rhombohedral Al6BP7 [No. 160] was studied in TASK, where its electron effective mass equals 0.20 m₀.
Measurements on Cu3NbSe4 (P-43m) find a band gap of 2.13 eV (optical). sulvanite Cu3NbSe4 [No. 215] (on the r2SCAN structure) was studied in B3LYP, where its calculated Eg equals 2.61 eV.
Within DFT (r2SCAN), Mg3Pt2Ag [P4/mmm] is found to have a volume per atom of 16.3 A^3/atom.
Within DFT (r2SCAN), rhombohedral Ba4AgF10 [No. 166] is found to have a me* (∥ ab) of 1.1 m₀.
tetragonal FeAsO4 [No. 109] was studied in BLYP+U, where its total magnetic moment per atom equals 0.83 Bohr magnetons per atom.
Within r²SCAN+rVV10 with HSE06 band edges, the Si_{i} defect in olivine-type Ca2SiSe4 (in the growth that favours it most) is found to have a formation energy with the Fermi level at midgap of 2.56 eV.
monoclinic Sc6AgC3 [No. 11] was studied in DFT (r2SCAN), where its main component Vzz of the EFG tensor at Ag equals 16.4 ×10²¹ V/m² and its Ag quadrupolar asymmetry parameter ηQ equals 0.90.
Within DFT (r2SCAN), monoclinic Au2ZnAl [No. 8] is found to have a real part ε1 of the complex permittivity for 633 nm light of -19 and an imaginary part of the dielectric function at 633 nm of 18.
Ca2Pt8P [Amm2] was studied in DFT (r2SCAN), where its real part ε1 of the complex permittivity for 633 nm light equals -7.7 and its imaginary part of the dielectric function at 633 nm equals 24.
Sb substituting for Bi in Ba3BiO [R-3m] (1 in 7) was studied in r²SCAN+D4, where its substitution energy equals -0.28 eV.
triclinic C15H16N2O5S [No. 2] was studied in r²SCAN+rVV10, where its NN C–H separation equals 1.08 angstrom, its NN C–O separation equals 1.20 angstrom, its NN C–N separation equals 1.31 angstrom, its C–C nearest-neighbor distance equals 1.36 angstrom and its NN C–S separation equals 1.73 angstrom.
triclinic AgCo2F6 [No. 2] was studied in r²SCAN+U, where its total magnetic moment per atom equals 0.00 Bohr magnetons per atom.
Within r²SCAN+rVV10 with HSE06 band edges, cuprite Cu2O(111) deposited on rhombohedral MgAl2Se4(0001) is found to have a valence band step from MgAl2Se4 to Cu2O of 0.466 eV and a conduction band step from MgAl2Se4 to Cu2O of 0.460 eV.
orthorhombic NbVPd4 [No. 47] was studied in DFT (r2SCAN), where its main component Vzz of the EFG tensor at Nb equals -4.18 ×10²¹ V/m², its Nb quadrupolar asymmetry parameter ηQ equals 0.54, its magnitude of CQ(Nb) equals 32.3 MHz, its highest Nb NQR frequency equals 5.26 MHz, its main component Vzz of the EFG tensor at V equals 2.11 ×10²¹ V/m² and its V quadrupolar asymmetry parameter ηQ equals 0.84.
hexagonal MoNi3Pt3 [No. 176] was studied in DFT (r2SCAN), where its intensity reflection coefficient at 450 nm equals 64 %, its intensity reflection coefficient at 550 nm equals 66 %, its intensity reflection coefficient at 633 nm equals 68 % and its intensity reflection coefficient at 650 nm equals 68 %.
tetragonal BaCaPt [No. 129] was studied in hybrid DFT (HSE06) (remark: doubtful: it includes the strain energy of another functional's geometry), where its formation energy equals -0.68 eV per atom.